crystal; space group; case; functional; remark; result; measured
monoclinic CoMnP2O8; P2_1/m; -; r²SCAN+U shifted to the HSE06 gap; -; "589 nm refractive index along an indicatrix axis inclined at 33° to a 2.10; n (λ = 589 nm, E at 34° to c) 2.16; real part of the refractive index for E ∥ b at 589 nm 2.33"; -
trigonal RuNb3N4; P-3m1; -; PET-MAD-S 1.6 (machine-learned potential); -; "G_VRH 164.7 GPa; Young's modulus (Voigt–Reuss–Hill average) 411.8 GPa; elastic constant C11 409.0 GPa; elastic constant C12 186.9 GPa; elastic constant C13 163.6 GPa; elastic constant C33 670.8 GPa"; -
monoclinic PuSO7Te; P2_1/c; -; r²SCAN+rVV10; -; "size of the spin moment per plutonium atom with spin-orbit interaction included 3.29 μB; total spin magnetization with SOC 3.85 μB per formula unit"; -
trigonal GaPtNiSc; P-3m1; -; r2SCAN meta-GGA; -; "avg. Bader vol. (Sc) 10.4 Å3; avg. Bader vol. (Ni) 15.0 Å3; avg. Bader vol. (Pt) 23.0 Å3; avg. Bader vol. (Ga) 14.5 Å3"; -
GdCrTeO6; P-31c; -; HSE06 hybrid DFT; -; "computed direct band gap 4.55 eV; computed band gap including spin-orbit coupling 4.51 eV"; -
tetragonal SnNi2LaSb; P4/nmm; -; r2SCAN meta-GGA; -; "imaginary part of the interband dielectric function at 0.5 eV 43; imaginary part of the interband dielectric function at 0.75 eV 26; imaginary part of the interband dielectric function at 1 eV 18; imaginary part of the interband dielectric function at 1.25 eV 14; imaginary part of the interband dielectric function at 1.5 eV 13; imaginary part of the interband dielectric function at 2 eV 14"; -
Mg8RhIn5; I-4; -; r2SCAN meta-GGA; -; "shortest Mg–Rh bond length 2.59 Å; shortest Mg–In bond length 2.89 Å"; -
orthorhombic PdCaAs2; Cmcm; -; r2SCAN meta-GGA; -; "elastic modulus c44 13.8 GPa; elastic modulus c55 11.3 GPa; elastic modulus c66 30.0 GPa"; -
(210)-oriented orthorhombic GaLiSiO4 surface; Pna2_1; top layer O, then GaO, from the bulk band edges; HSE06 hybrid DFT; -; surface EA 2.21 eV; -
tetragonal barium hydride iodide; P4/nmm; -; r²SCAN+rVV10; -; "slope of E_g versus pressure -92.1 meV/GPa; computed volume deformation potential of the band gap a_V 2.66 eV; computed volume deformation potential of the minimum direct band gap 2.66 eV; bulk modulus of elasticity 28.9 GPa"; -
hexagonal barium monotelluride; P6_3/mmc; pressurized to 1.5 GPa; r²SCAN+D4; -; "lowest optical phonon frequency at Γ (imaginary shown as negative) 62.85 cm^-1; mean clamped-ion dielectric constant 5.446; polarization-averaged long-wavelength refractive index 2.334; birefringence (n_e − n_o) 0.030"; "BaTe (Fm-3m) at ambient pressure: refractive index 2.44 (at 589 nm); BaTe (rock-salt, Fm-3m) at ambient pressure: electronic permittivity 5.3"
lawsonite (CaAl2Si2O7(OH)2·H2O); Cmcm; -; optB86b-vdW; -; "unit-cell edge length a 5.844 Å; unit-cell edge length b 8.849 Å; c 13.187 Å"; a = 5.85, b = 8.79, c = 13.122 Å (295 K, diffraction, on the paper's own axes)
tetragonal MgK2H4; I4/mmm; -; G0W0 with the Bethe-Salpeter equation (from r²SCAN); estimated for the indirect exciton, with the direct one at 5.69 eV; computed optical band gap (G0W0-BSE) 5.23 eV; -
tetragonal PtPd2Ca3; P4/mmm; -; r2SCAN meta-GGA; -; "avg. Bader charge (Ca) 1.35 e; avg. Bader charge (Pd) -1.27 e; avg. Bader charge (Pt) -1.50 e"; -
CaSnSe2F; P4/nmm; -; HSE06 hybrid DFT; -; computed band gap including spin-orbit coupling 0.00 eV; -
(110)-oriented tetragonal tantalum tetratelluride surface; P4/ncc; top layer 2 Te, then Te; r²SCAN+rVV10; -; isotropic surface stress f (tensile positive) -0.2 N/m; -
trigonal ordered Rb0.5Na0.5ZnP; P-3m1; -; r2SCAN meta-GGA; -; "convex hull distance ΔE_hull 0.0 meV/atom; atomization energy per atom 2.48 eV per atom; crystallographic density D_x 3.64 g/cm^3"; -
cubic Fe3PaB; Pm-3m; -; r2SCAN meta-GGA; -; "avg. Bader charge (Pa) 1.27 e; avg. Bader charge (Fe) -0.14 e; avg. Bader charge (B) -0.85 e"; -
NiGe(101) (Pnma)/VH2(111) (Fm-3m) stack; -; -; r²SCAN+rVV10; -; "work of interfacial separation 2.28 J/m2; d_min (film–substrate) 1.60 Å; ΔΦ (film relative to the substrate) 0.19 eV"; -
BaSnO3; Pm-3m; at 12 GPa; DFT (PBEsol); -; cell volume per atom 13.1 A^3/atom; BaSnO3 (Pm-3m) at ambient pressure: volume 13.87 Å³/atom (diffraction)
tetragonal ordered Mg0.25Hg0.5Zn0.25S; I-42m; -; PBEsol0+SOC; -; lowest optical phonon frequency at Γ (imaginary shown as negative) 38.38 cm^-1; -
Ca4As3; Pbam; Ge on As's site, site 4f at 0 0.5 0.12, in the growth that favours it most; r²SCAN+rVV10 with HSE06 band edges; further charges may be stable; "formation energy (charge 0, Fermi level at VBM) 0.44 eV; formation energy (charge -1, Fermi level at VBM) 0.58 eV"; -
Pt3SnBi2; Cmcm; -; r2SCAN meta-GGA; -; "shear modulus 35 GPa; E 95 GPa"; -
monoclinic Sn2NiSr2; C2/m; -; r2SCAN meta-GGA; -; "reflectance at 450 nm 39 %; reflectance at 550 nm 43 %; reflectance at 633 nm 49 %; reflectance at 650 nm 49 %"; -
tetragonal AlZn2KO4; I-42m; -; RPA@r²SCAN; -; formation energy per atom -2.17 eV per atom; -
orthorhombic GaB2As2Sb; Imm2; -; DFT-LDA; doubtful: it includes the strain energy of another functional's geometry; formation energy per atom 0.16 eV per atom; -
orthorhombic SnNbTi2N; Cmcm; -; r2SCAN meta-GGA; -; "imaginary part of the interband dielectric function at 0.5 eV 48; imaginary part of the interband dielectric function at 0.75 eV 46; imaginary part of the interband dielectric function at 1 eV 37; imaginary part of the interband dielectric function at 1.25 eV 34; imaginary part of the interband dielectric function at 1.5 eV 25; imaginary part of the interband dielectric function at 2 eV 17"; -
Sr2Pd6ZnAs; C2/m; -; r2SCAN meta-GGA; -; "EFG V_zz (Sr) 0.64 ×10²¹ V/m²; Sr quadrupolar asymmetry parameter η_Q 0.91; Sr NQCC (absolute value) 4.75 MHz; highest-frequency Sr NQR line 0.737 MHz; EFG V_zz (Zn) -11.0 ×10²¹ V/m²; Zn quadrupolar asymmetry parameter η_Q 0.17"; -
EuTaO4; P2/c; -; r2SCAN meta-GGA; -; "maximum phonon frequency 816 cm^-1; frequency of the highest longitudinal optical (LO) mode at the Γ point 816 cm^-1; centroid of the phonon DOS 350 cm^-1; Debye temperature from the first moment of the phonon density of states 671 K; largest phonon band gap 0 cm^-1; zero-point energy 65.1 meV/atom"; -
rhombohedral Np3Tl4LiTe8; R-3m; -; r²SCAN+rVV10; -; Np local moment 3.59 μB; -
orthorhombic PbN3Br; Pnma; -; r2SCAN meta-GGA; -; energy separation ΔE to the next valence band 0.00 eV; -
cubic TiCa6O8; Fm-3m; holes; HSE06 + spin-orbit coupling; -; "Seebeck coefficient α for a doping density of 1e+18/cm³ at 300 K 706 μV/K; Seebeck coefficient α for a doping density of 1e+19/cm³ at 300 K 509 μV/K; Seebeck coefficient α for a doping density of 1e+20/cm³ at 300 K 316 μV/K; Seebeck coefficient α for a doping density of 1e+21/cm³ at 300 K 151 μV/K"; -